monoclinic Ge6La4Zn7 in C2/m; r2SCAN; calculated band gap: 0.00 eV
Sr2TiO3F2 in P4/nmm; HSE06; calculated band gap: 3.97 eV [expt.: band gap = 3.36 eV (powder, 295 K, diffuse reflectance)]